Computed values

* orthorhombic silicon diarsenide, p-type conduction: HSE06 + spin-orbit coupling Seebeck coefficient at 300 K (doping 1e+18 per cm³) 430 μV/K, Seebeck coefficient at 300 K (doping 1e+19 per cm³) 239 μV/K, Seebeck coefficient at 300 K (doping 1e+20 per cm³) 96 μV/K, Seebeck coefficient at 300 K (doping 1e+21 per cm³) 27 μV/K
* CaCuScTe₃ (space group P2₁/m): r²SCAN + spin-orbit coupling (remark: The undoped crystal's own electrons and holes change the coefficient by 10 μV/K or more up to 10¹⁹ per cm³ at 600 K and up to 10²⁰ at 900 K, and the second set's often at heavier doping and lower temperature too. Those values, of which some even have their sign reversed, hang on the gap, and on giving electrons and holes the same relaxation time. r2SCAN usually makes a gap too narrow. HSE06 gives these bands a gap of 0.70 eV) undoped Seebeck coefficient (600 K) -8 μV/K, undoped Seebeck coefficient (900 K) -14 μV/K
* TlV₂Cl₆ (space group C2/m): r²SCAN+U+rVV10 nearest neighbours (V–Cl) 2.43 Å, nearest neighbours (Tl–Cl) 3.13 Å
* cubic SrRuO3 (space group Pm-3m), (210) surface, ending in O (out of RuO2) over SrO: r²SCAN work function 4.9 eV; vs expt.: SrRuO3 (perovskite, Pnma): work function = 5.2 eV
* Na₂CuPd₂O₆ (space group C2/m): r²SCAN shifted to the HSE06 gap calculated onset above band gap 0.13 eV, onset of direct absorption at 10 per μm 3.23 eV, direct absorption at 589 nm 0.00 per μm, efficiency of an ideal solar cell 0.5 μm thick by direct absorption 8.4 %
* ordered Ga₂Al₀.₅In₀.₅NAs₂ (space group P1): GGA-PBEsol bulk modulus 85 GPa
* Sr₄Zn₃Ga (space group Pmm2), neutral Ga-site vacancy (V_Ga), 32-atom cell, μi = μi(pure element): MACE-MPA-0 (machine-learned potential) (remark: doubtful: it relaxed to a cell whose proportions differ from the given one's by over 8%) defect formation energy 1.0 eV
* C₇H₁₁NO₇ (space group P2₁): r²SCAN+rVV10 elastic constant (C44) 3.6 GPa, elastic constant (C55) 20.0 GPa, elastic constant (C66) 8.9 GPa, elastic constant (C15) 10.2 GPa, elastic constant (C25) 4.8 GPa, elastic constant (C35) 9.7 GPa
* Ru₂ZnGa (space group I4/mmm), at the lattice parameters of Fe₂ZnGa: HSE06 density of states within about 0.4 eV of the Fermi level 0.645 states/eV per atom
* InAlP2 (space group R3m), +3% biaxial strain in the (11-20) plane: evGW0@r²SCAN calculated band gap 1.8 eV; vs expt.: Al0.5In0.5P (alloy, F-43m): smallest direct gap = 2.69 eV (film, 5 K)
* Ba₃YScS₆ (11-20) (space group R-3c), terminated by 2 Ba, with 2 S beneath, from the bulk band edges: r²SCAN+rVV10 surface electron affinity 1.9 eV
* NaFeMo₂O₈ (sodium iron double molybdate) (space group C2/c): HSE06 sizes of the largest moments within atomic spheres (Fe) 4.06 μB